First-principles data

| compound | space group | case | lab value | functional | volume [Å³/atom] |
|---|---|---|---|---|---|
| 3C-SiC | F-43m | +4.5% biaxial strain in the (110) plane | unstrained SiC (F-43m): volume 10.35 Å³/atom (diffraction) | EDIP (force field) | 11 |
| cubic ZrMnSb | F4̄3m | - | - | DFT-r2SCAN | 21 |
| Na11Bi4 | P-43m | - | - | DFT-r2SCAN | 30 |
| Fe2Mo3O8 | Cm | - | Fe2Mo3O8 (P63mc): volume 11.16 Å³/atom (diffraction) | r²SCAN+U | 12 |
| Zn3MnO4 | P3m1 | - | - | r²SCAN+U+rVV10 | 12 |
| hexagonal TaVMo₂Se₈ | P6̄m2 | - | - | PBE+D3(BJ) | 20 |
| monoclinic EuB₂O₃F₂ | P2₁ | - | - | DFT-r2SCAN | 12 |
| rocksalt CaTe | Fm3̄m | - | volume 31.93 Å³/atom (diffraction) | r²SCAN+rVV10 | 32 |
| rhombohedral YGeTe₃ | R3̄ | - | - | optB86b-vdW | 33 |
| CsLuSeBr2 | Pnma | - | - | r²SCAN+rVV10 | 33 |
| trigonal ordered Mo₀.₅W₀.₅C | P3̄m1 | - | - | DFT (LDA) | 10 |
| ScGa2 | P6/mmm | - | ScGa2 (Imma): volume 18.06 Å³/atom (diffraction) | DFT-r2SCAN | 17 |
| WHfC2 | P-6m2 | - | - | DFT-r2SCAN | 13 |
| half-Heusler TiNiGe | F-43m | - | - | DFT-PBE | 15 |
| LiScMg2 | Fm-3m | - | - | DFT-r2SCAN | 22 |
| rhombohedral BaSiH₆ | R3̄m | - | - | r²SCAN+rVV10 | 11 |